Experimental results

formula, source, volume of the conventional unit cell [Å³]
"C8H8ClCuN2 (P-1, 40 atoms per cell, 295 K, diffraction)", measured, 454.3